First-principles data

- orthorhombic SiGe [Pmma], -1% (001) biaxial strain: PBE volume 21.7 Å³/atom
- rhombohedral Na3Y3Po2Se4 [R3m]: r²SCAN+rVV10 volume 27.9 Å³/atom
- Hf3TiO8 [I-42m]: r²SCANh volume 10.8 Å³/atom
- monoclinic Hg3S2 [C2/m]: r²SCAN+rVV10 volume 25.2 Å³/atom
- monoclinic K2InH2(BH4) [P21/c]: r²SCANh volume 16.8 Å³/atom
- LaHSe [P63/mmc]: r²SCAN+rVV10 volume 19.6 Å³/atom
- rhombohedral YAcS2 [R-3m]: r²SCAN volume 24.6 Å³/atom
- rock-salt CaS [Fm-3m]: PET-OMat-S (machine-learned potential) volume 23.4 Å³/atom; vs experiment: volume 23.03 Å³/atom (diffraction)
- trigonal Zn2STe [P3m1], +1% (0001) biaxial strain: Stillinger-Weber (force field) volume 24.5 Å³/atom
- trigonal La2GeI2 [P-3m1]: r²SCAN+rVV10 volume 37.7 Å³/atom; vs experiment: volume 37.29 Å³/atom (diffraction)
- Hf2SnB3 [P-6m2]: r²SCAN volume 13.1 Å³/atom
- ZrSnN2 [R3m]: r²SCAN volume 16.5 Å³/atom
- orthorhombic GePO2F5 [I212121]: r²SCAN volume 13.3 Å³/atom
- alpha-Ti [P63/mmc]: AM05 volume 16.9 Å³/atom; vs experiment: volume 17.66 Å³/atom (diffraction)
- alpha-scandium: r²SCAN volume 25.0 Å³/atom; vs experiment: volume 24.81 Å³/atom (diffraction)
- B3 beryllium telluride: r²SCAN volume 22.6 Å³/atom
- RaVO3 [P63/mmc]: r²SCAN+U volume 14.5 Å³/atom
- tetragonal HgAlGaS4 [I-4]: PBEsol volume 22.1 Å³/atom
- HfNiGe [F-43m]: vdW-DF-cx volume 16.4 Å³/atom
- monoclinic SnGeF4 [P21]: optB86b-vdW volume 16.7 Å³/atom
- rutile tin dioxide: PBEsol volume 12.2 Å³/atom; vs experiment: volume 11.92 Å³/atom (diffraction)
- KW3Se9 [P1]: r²SCAN+rVV10 volume 24.4 Å³/atom
- zinc-blende gallium arsenide [F-43m]: PET-MAD-S 1.6 (machine-learned potential) volume 22.8 Å³/atom; vs experiment: volume 22.59 Å³/atom (diffraction)
- In2GaN3 [P-3m1]: PET-OMat-S+D3(BJ) (machine-learned potential) volume 11.7 Å³/atom
- LaCI [C2/m]: r²SCAN+rVV10 volume 28.4 Å³/atom
- L12 TaCo3, uniaxial [001] strain of -1%: PBEsol volume 11.5 Å³/atom; vs experiment: unstrained TaCo3 (Pm-3m): volume 12.36 Å³/atom (diffraction)
- sphalerite-type cadmium selenide: AM05 volume 28.5 Å³/atom; vs experiment: CdSe (P63mc): volume 28.05 Å³/atom (diffraction)
- rhombohedral antimony [R-3m], external pressure of 0.5 GPa: PBEsol volume 29.5 Å³/atom; vs experiment: Sb (R-3m) at ambient pressure: volume 30.21 Å³/atom (299 K, diffraction)
- face-centered cubic aluminum: PBEsol volume 16.2 Å³/atom; vs experiment: volume 16.41 Å³/atom (diffraction)
- Ba2CoNbO6 [C2/m]: r²SCAN+U volume 13.8 Å³/atom
- fluorite-type lanthanum dihydride [Fm-3m], -1.5% (001) biaxial strain: r²SCAN volume 14.9 Å³/atom; vs experiment: unstrained LaH2 (Fm-3m): volume 15.17 Å³/atom (diffraction)
- tetragonal CuBe2AlB2 [P-4m2]: r²SCAN volume 9.8 Å³/atom